First-principles data

According to PBEsol, SiSn in Imm2 (remark: without LO-TO splitting) has a highest phonon wavenumber at q = 0 (without LO–TO splitting) of 427 cm^-1.

In experiments on AgAlS2 (I-42d), the band gap is 3.13 eV (single crystal, room-temperature gap). According to r2SCAN, AgAlS₂ in P3m1, no. 156 has a calculated band gap of 2.32 eV.

At the LDA level, B₃As₂Sb in I-4m2, no. 119 shows a calculated band gap of 0.87 eV.

At the r2SCAN level, TlGaTe₂ in I4/mcm, no. 140 (remark: without LO-TO splitting) shows a highest phonon wavenumber at q = 0 (without LO–TO splitting) of 228 cm^-1.

At the optB88-vdW level, LiIrGa2 in Fm-3m shows a DOS within ~0.2 eV of EF of 0.398 states/eV per atom and a mean magnitude of the group velocity on the Fermi surface of 8.053 10⁵ m/s.

According to Boltzmann equation in PET-MAD, on a structure that the potential relaxed and DFT didn't, CoSc7I12 in R-3 (temperature: 300) has a mean phonon thermal conductivity κph at room temperature from the Peierls-Boltzmann equation with a learned interatomic potential of 0.78 W m-1 K-1, a lattice thermal conductivity (LTC) along the highest-LTC direction, MLFF-based BTE, 300 K of 1.04 W m-1 K-1, a smallest principal value of the MLIP-based BTE lattice thermal conductivity tensor at room temperature of 0.65 W m-1 K-1, a κL,max/κL,min at room temperature (MLIP, BTE) of 1.60, an isotropic average of κl at room temperature in the absence of isotopic disorder (MLFF-based Boltzmann transport calculation) of 0.78 W m-1 K-1 and an average phonon linewidth as a percentage of frequency at room temperature from a BTE calculation with a machine learning potential (MLP) of 2.9 %.

According to PBE0@PBE, cubic Cs3AlF6 in Fm-3m (+1% uniaxial strain along [110]) has a calculated direct band gap of 9.591 eV.

According to PET-OMAD-S (machine-learned potential), Lu3TiN4 in Pm-3m has a polycrystalline transverse sound velocity of 3.861 km/s and a Debye temperature from elastic wave velocities of 555.5 K.

At the HSE06 level, MgNiTi₂O₆ in R3, no. 146 shows a highest spin moment of any atom of 1.704 μB.

At the r²SCAN+rVV10 level, Na₃TlI₄ in Pm-3m, no. 221 shows an enthalpy of formation of -1.25 eV atom⁻¹.

According to r2SCAN, LuYF6 in P-6m2 has an enthalpy of formation of -4.36 eV atom⁻¹.

At the PBEsol level, hexagonal LiO (+3% biaxial strain in (11-20), no Poisson relaxation) shows a total energy per atom referenced to zero strain of 6.615 meV/atom and an average in-plane stress (σxx + σyy)/2 (tensile > 0) of 4.861 GPa.

As measured, GaRu (Pm-3m) has a volume of 13.64 Å³/atom (diffraction). According to PBE+SOC, CsCl-type GaRu has a cell volume per atom of 13.9 Å^3/atom.

Experiment gives ScV2Al20 (Fd-3m) a volume of 16.56 Å³/atom (diffraction). According to r2SCAN, ScV₂Al₂₀ in Fd-3m, no. 227 has a cell volume per atom of 16.0 Å^3/atom.

According to HSE06, SbCl₃ in P6₃/mmc, no. 194 has a calculated band gap of 3.43 eV.

At the r2SCAN level, Cu2BeSiSe4 in I-4 shows a density of 5.07 g/cm^3, an energy relative to competing phases of 2 meV/atom and a crystal binding energy relative to isolated atoms of 3.81 eV atom⁻¹.